{"formula": "MoNiF6", "sg": "R-3", "xc": "HSE06", "calculated energy band gap [eV]": 2.29}
{"formula": "PtPd2CuO6", "sg": "Cmmm", "xc": "r2SCAN+U", "calculated energy band gap [eV]": 0.00}
{"formula": "HgPrCsSe3", "sg": "Cmcm", "xc": "HSEsol", "remark": "4f levels left out", "calculated energy band gap [eV]": 2.19}
{"formula": "VAl12", "sg": "Im-3", "xc": "TM", "calculated energy band gap [eV]": 0.00}
{"formula": "AuInTe2", "sg": "I-42d", "xc": "r2SCAN+rVV10", "calculated energy band gap [eV]": 0.00}
{"formula": "BiSiTe3", "sg": "R-3", "xc": "HSE06+D3", "calculated energy band gap [eV]": 1.07, "experiment": "band gap 0.25 eV (infrared absorption edge)"}
{"formula": "Ni6GeTe2", "sg": "I4mm", "xc": "HSE06", "calculated energy band gap [eV]": 0.00}
{"formula": "CdNa2SiO4", "sg": "I-42m", "xc": "TASK", "calculated energy band gap [eV]": 4.09}
{"formula": "LaPrGeCl2", "sg": "P3m1", "xc": "HSE06", "remark": "4f levels left out", "calculated energy band gap [eV]": 0.59}
{"formula": "BeZn3SeTe3", "sg": "Amm2", "xc": "PBEsol", "calculated energy band gap [eV]": 1.12}
{"formula": "CrFeMg14O16", "sg": "Pmmm", "xc": "HSE06", "calculated energy band gap [eV]": 2.63}
{"formula": "Na2Ca2ReO6", "sg": "C2/m", "xc": "HSE06", "calculated energy band gap [eV]": 1.48}
{"formula": "Fe2MnB4", "sg": "Immm", "xc": "r2SCAN", "calculated energy band gap [eV]": 0.00}
{"formula": "TiSe2", "sg": "Fd-3m", "xc": "PBEsol", "calculated energy band gap [eV]": 0.00, "experiment": "TiSe2 (1T, normal state (1x1x1), P-3m1): band gap 0.08 eV (300 K, ARPES)"}
{"formula": "MnSrNa2P2O8", "sg": "P-3m1", "case": "lattice fixed to that of Na2BaMnP2O8", "xc": "HSE06", "calculated energy band gap [eV]": 5.33}
{"formula": "Ba6Sb3O2", "sg": "I4/mmm", "xc": "r2SCAN+rVV10", "calculated energy band gap [eV]": 0.00}
{"formula": "Sc2Sb2Se3S3", "sg": "Pm", "xc": "BEEF-vdW", "calculated energy band gap [eV]": 0.88}
{"formula": "ScKGeS4", "sg": "P21/m", "xc": "HSE06", "calculated energy band gap [eV]": 2.68}
{"formula": "AlPoI", "sg": "Pnma", "xc": "HSE06", "calculated energy band gap [eV]": 2.71}
{"formula": "Na2Co(H2P2O7)2·4H2O", "sg": "P21/m", "xc": "r2SCAN+U+rVV10", "calculated energy band gap [eV]": 4.03}
{"formula": "Ga2S3", "sg": "R-3m", "xc": "HSE06", "calculated energy band gap [eV]": 0.88, "experiment": "Ga2S3 (Cc): band gap 3.2 eV"}
{"formula": "Al2Ni5", "sg": "R-3m", "xc": "PBEsol", "calculated energy band gap [eV]": 0.00}
{"formula": "AcRhRuO6", "sg": "P312", "xc": "HSE06", "calculated energy band gap [eV]": 1.33}
{"formula": "Zn2MoO4(SeO3)", "sg": "P21", "case": "on the r2SCAN structure", "xc": "G0W0 from PBE", "calculated energy band gap [eV]": 6.06}
{"formula": "PbCdCu2STe3", "sg": "Cm", "case": "lattice fixed to that of Cu2CdGeSTe3", "xc": "BEEF-vdW", "calculated energy band gap [eV]": 0.00}
{"formula": "zinc blende CoN", "case": "uniaxial strain ∥ [110]: -3%", "xc": "r2SCAN", "calculated energy band gap [eV]": 0.00}
{"formula": "Pb7SnTe8", "sg": "Fm-3m", "xc": "GW (G0W0 from r2SCAN)", "calculated energy band gap [eV]": 0.83}
{"formula": "GaAuTe3", "sg": "P-1", "xc": "HSE06", "calculated energy band gap [eV]": 0.15}
{"formula": "Ag4PdLa", "sg": "F-43m", "xc": "r2SCAN", "calculated energy band gap [eV]": 0.00}
{"formula": "ScY3O6", "sg": "R-3", "xc": "GW (G0W0 from r2SCAN)", "calculated energy band gap [eV]": 6.80}
{"formula": "Y3Pd", "sg": "Pnma", "case": "(100) surface, 3.5 Å film", "xc": "PBEsol", "calculated energy band gap [eV]": 0.00, "experiment": "bulk Y3Pd (Pnma): band gap 0 eV (metallic, no gap)"}
{"formula": "Y3Ga3Al2O12", "sg": "Ia-3d", "xc": "HSE06", "calculated energy band gap [eV]": 5.74}